Simulation summary

When UHSe2 in R3m, #160 is calculated with r2SCAN+rVV10, the volume is 20.7 Å³ per atom.
When Cs3GaTe3 in C2/m, #12 is calculated with r2SCAN+rVV10, the volume is 46.0 Å³ per atom.
We ran r2SCAN on LaYAgZn in P4mm and found that its volume is 25.1 Å³ per atom.
We ran optB88-vdW on Na2CaHfTe4 in P2/m, #10 (-1.6% equibiaxial strain in (001)) and found that its volume is 30.0 Å³ per atom.
When ordered SnSe0.5Te0.5 in Pmmn, #59 is calculated with PBEsol, the volume is 28.8 Å³ per atom.
We ran HSE12 on CuAgGaAlO4 in I-4, #82 and found that its volume is 12.3 Å³ per atom.
We ran r2SCAN on Ti4GaAlN2 in P-6m2 and found that its volume is 13.0 Å³ per atom.
When TiS3 in P21/m is calculated with BEEF-vdW, the volume is 20.0 Å³ per atom. Experimentally, TiS3 (P21/m) has a volume of 18.12 Å³/atom (293 K, diffraction).
When MgAl2SiAs4 in Pc, #7 is calculated with r2SCANh, the volume is 23.1 Å³ per atom.
We ran r2SCAN on La8CoAg2 in C2/m, #12 and found that its volume is 30.6 Å³ per atom.
When Ti11SnO24 in P-31m is calculated with r2SCAN, the volume is 10.4 Å³ per atom.
When Lu2ZrO5 in C2/c, #15 is calculated with HSE06, the volume is 13.7 Å³ per atom.
When CS2 in Cmce (-2.4% biaxial strain in the (001) plane) is calculated with PET-OMat-S+D3(BJ) (machine-learned potential), the volume is 25.5 Å³ per atom.
We ran rev-vdW-DF2 on γ′-GaSe (pressure: 2 GPa) and found that its volume is 23.6 Å³ per atom. Experimentally, GaSe (P63/mmc) at ambient pressure has a volume of 24.13 Å³/atom (diffraction).
We ran r2SCAN on Zn3OF4 in Cc, #9 and found that its volume is 11.6 Å³ per atom.
When Nb5Ag3 in C2/m is calculated with WC, the volume is 17.5 Å³ per atom.